Calculations on orthorhombic TlCuTeSe₃ in Cmcm with r²SCAN+rVV10 yield an E above hull of 24 meV per atom, a cohesion energy of 3.03 eV/atom, a density of states at the Fermi energy of 0.32 per eV per atom, an unenhanced Sommerfeld coefficient γ of 4.56 mJ/(mol K²), a ρ_calc of 7.15 g/cm^3 and a ΔEf with SOC of -0.157 eV/atom. Calculations on ZrTiS2 in Pmma (1 + 1 superlattice) with PBEsol+DMFT yield a Sommerfeld constant of 5.992 mJ/(mol K²). Calculations on NiPt2Sn4 in R-3m with DFT (r2SCAN) yield an E above hull of 25 meV per atom, a cohesion energy of 4.56 eV/atom, a density of states at the Fermi energy of 0.32 per eV per atom, an unenhanced Sommerfeld coefficient γ of 5.32 mJ/(mol K²), a ρ_calc of 10.78 g/cm^3 and a ΔEf with SOC of -0.392 eV/atom. In experiments on PdTe (P63/mmc), the Sommerfeld coefficient is 6.3 mJ/(mol K²) (below 10 K, from the heat capacity, on a polycrystal). With PBEsol+DMFT, we obtain for kotulskite (palladium monotelluride) (PdTe) in P6₃/mmc (-1.5% uniaxial strain along [0001]) a Sommerfeld constant of 2.724 mJ/(mol K²). Calculations on tetragonal Ag₃Hg₂AsI₄ in I4̄m2 (temperature: 600) with PET-MAD, anharmonic (SCPH), on a structure that the potential relaxed and DFT didn't yield a vibrational free energy F_vib at T = 600 K (SCPH, ML potential) of -288.8 meV per atom, a SCPH vibrational entropy S_vib at 600 K (MLIP) of 714 J/(mol K) and an anharmonicity score at 600 K for classical nuclei from SCPH with an ML potential of 0.53. With PBEsol+DMFT, we obtain for IrCo in P-3m1 a Sommerfeld constant of 23.58 mJ/(mol K²). With DFT (r2SCAN), we obtain for tetragonal Ti₆CON in P4₂nm an E above hull of 8 meV per atom, a cohesion energy of 6.22 eV/atom, a density of states at the Fermi energy of 0.48 per eV per atom, an unenhanced Sommerfeld coefficient γ of 10.08 mJ/(mol K²) and a ρ_calc of 4.86 g/cm^3. With harmonic phonons (r²SCAN, with PBEsol+U's Born charges), we obtain for cubic sodium hexafluorochromate(III) (Na₃CrF₆) in Ia3̄ a band-edge frequency ratio f_upper/f_lower of the first phononic bandgap calculated with r2SCAN (1 if no gap exists) of 1.18, a phonon zero-point energy computed with the r2SCAN functional of 51.0 meV per atom, a r2SCAN vibrational entropy at 298 K of 232 J/(mol K) and a Cv (r2SCAN, harmonic, T = 298 K) of 212 J/(mol K). With r²SCAN+rVV10, we obtain for amorphous As27In15S58 (remark: a learned potential made the glass) a S_vib at room temperature of 4.09 k_B per atom and a zero-point energy of 35.9 meV per atom. Calculations on tetragonal Ta₄RhSi in I422 with PBEsol+DMFT yield a Sommerfeld constant of 12.762 mJ/(mol K²). With r²SCAN+rVV10, we obtain for trigonal LaGeI in P3̄m1 an E above hull of 9 meV per atom, a cohesion energy of 4.54 eV/atom, a density of states at the Fermi energy of 0.36 per eV per atom, an unenhanced Sommerfeld coefficient γ of 2.58 mJ/(mol K²), a ρ_calc of 5.78 g/cm^3 and a ΔEf with SOC of -1.282 eV/atom. Calculations on cubic Zr₂RuRh in Fm3̄m with DFT (PBEsol) yield a min. optical phonon freq. at Γ (imag. as negative) of 139.8 cm⁻¹, an isotropically averaged linear thermal expansion coefficient (TEC) at room temperature of 8.287 10⁻⁶/K, a Grüneisen parameter at room temperature of 1.978, a Cp at room temperature of 99.12 J/(mol K) and an entropy at 298.15 K of 146.04 J/(mol K).